Computed values

| Compound | Symmetry | Case | Theory | Volume [Å³/atom] | measured |
|---|---|---|---|---|---|
| Ti2Ta5Nb5 | C2/m | - | r2SCAN meta-GGA | 18 | - |
| MoCo | No. 123 | +1% biaxial strain in the (001) plane | TPSS | 13 | - |
| KCu2H3 | No. 63 | - | r2SCAN meta-GGA | 14 | - |
| Nb2MnRh5 | No. 55 | - | r2SCAN meta-GGA | 15 | - |
| Ti4Mn3Rh | No. 123 | -4.5% uniaxial strain along [110] | MACE-MPA-0 (machine-learned potential) | 13 | - |
| UVC2 | No. 62 | - | GGA-PBEsol | 12 | - |
| Mn2Ga3 | No. 213 | no spin | r2SCAN meta-GGA | 13 | - |
| Heusler LiAg2Sn | - | - | r2SCAN meta-GGA | 18 | volume = 17.90 Å³/atom (293 K, diffraction) |
| CaPdO3 | No. 63 | - | r2SCAN meta-GGA | 11 | - |
| Sr2BiBr | R-3m | - | r²SCAN+rVV10 | 37 | - |
| MgCd2Zn3Se6 | No. 156 | - | PBEsol+D3(BJ) | 24 | - |
| CsBaVO4 | No. 62 | - | r2SCAN meta-GGA | 18 | - |
| scheelite-type strontium molybdate | - | - | GGA-PBEsol | 14 | volume = 14.71 Å³/atom (diffraction) |
| Cd4SeS2Te | Cm | - | GGA-PBEsol | 28 | - |
| CsBiIn2Cl6 | No. 146 | - | r²SCAN+rVV10 | 34 | - |
| MgZn4Se4Te | No. 8 | - | HSE06 hybrid DFT | 25 | - |